Calculated properties

We ran DFT (r2SCAN) on Cu5 Ge1 in #12 and found that its bulk modulus is 148 GPa.
When Pm-3m NbRh3(110) deposited on R-3c LaAlO3(10-14) is calculated with r²SCAN+rVV10 with HSE06 band edges (remark: this method failed a lab check: a barrier's change between two metals on one substrate), the barrier height ΦBn is 1.43 eV and the barrier height ΦBp is 3.81 eV.
When positive charge carriers (holes) in KAl(CO3)(OH)2 in #63 is calculated with HSE06 + spin-orbit coupling, the Seebeck coefficient (1e+18 cm⁻³ doping, 600 K) is 765 μV/K, the Seebeck coefficient (1e+19 cm⁻³ doping, 600 K) is 566 μV/K, the Seebeck coefficient (1e+20 cm⁻³ doping, 600 K) is 369 μV/K and the Seebeck coefficient (1e+21 cm⁻³ doping, 600 K) is 178 μV/K.
We ran DFT (r2SCAN) on Fe4 Ir15 Mn1 in #123 and found that its main component Vzz of the EFG tensor at Mn is -1.36 ×10²¹ V/m², its quadrupole asymmetry parameter for manganese is 0.25, its unsigned quadrupole coupling constant (QCC) of Mn is 10.8 MHz and its highest pure quadrupole resonance frequency of manganese is 3.22 MHz.
Experiment gives Au1 Sc1 Si1 (P-6m2) a volume of 17.42 Å³/atom (diffraction). We ran r²SCANh on Au1 Sc1 Si1 in #216 and found that its atomic volume is 19.3 Å^3/atom.
When Bi4 O13 Si3 Zn1 in #173 is calculated with hybrid DFT (HSE06), the calculated Eg (direct) is 4.90 eV.
When P6_3/mmc Ti(0001) deposited on R-3 TiNb3O6(10-11) is calculated with r²SCAN+rVV10 with HSE06 band edges (remark: this method failed a lab check: a barrier's change between two metals on one substrate), the barrier height ΦBn is 0.44 eV and the barrier height ΦBp is 0.91 eV.
When Ag1 Sc1 Se2 in #160 is calculated with HISS, the calculated bandgap is 2.15 eV.
We ran mBJ on Al2 B3 N5 in #44 and found that its calculated largest eigenvalue gap in the neighborhood of the Fermi level is 4.617 eV and its calculated E_LUMO − E_HOMO is 4.617 eV.
When BaAg2Ge3 in P6/mmm is calculated with PET-OMat-S (machine-learned potential), the lowest q = 0 optical phonon frequency ν_opt (minus sign if imaginary) is 17.37 1/cm.
When Cu1 O12 P4 Zn1 in #15 is calculated with r²SCAN+U, the atomic volume is 11.7 Å^3/atom.
We ran r²SCAN+U shifted to the HSE06 gap on Co2 F7 K2 in #40 and found that its calculated blueshift of the absorption onset from the bandgap is 1.29 eV, its E_onset (direct absorption, α = 10/μm) is 4.22 eV, its direct absorption coefficient at 589 nm is 0.45 per μm and its theoretical maximum power conversion efficiency of a 0.5 μm thick solar cell from direct absorption is 3.3 %.
When F substituting for S in Rb1 S2 Sb1 in #2 (2i site at (0.33, 0.98, 0.37), under the growth conditions most favorable for the defect) is calculated with r²SCAN+rVV10 with HSE06 band edges, the formation energy in the +1 charge state with the Fermi level at the valence band maximum is -0.67 eV, the formation energy in the 0 charge state with the Fermi level at the valence band maximum is 1.16 eV and the formation energy in the -1 charge state with the Fermi level at the valence band maximum is 2.61 eV.
We ran DFT (r2SCAN) on Ir2 La3 Zn9 in #71 and found that its width of the hyperbolic region is 0.00 eV and its mean imaginary dielectric constant ε₂ due to interband transitions at wavelengths of 800 to 2500 nm is 46.
When HfNi2Zn3 in P6/mmm is calculated with DFT (r2SCAN), the bare plasma frequency ωpl is 4.75 eV, the rms band velocity at the Fermi level is 4.05 ×10⁵ m/s, the bulk resistivity × electron mean free path is 10.3 ×10⁻¹⁶ Ω m², the minimum plasma frequency is 4.10 eV, the largest principal value of ωp is 5.83 eV and the resistivity × MFP along the best axis is 7.71 ×10⁻¹⁶ Ω m².
We ran r²SCAN+U on Cu9 Na6 O32 P8 in #2 and found that its opposite-spin valence band edge below the VBM is 0.26 eV and its CBM offset between the two spin channels is 0.13 eV.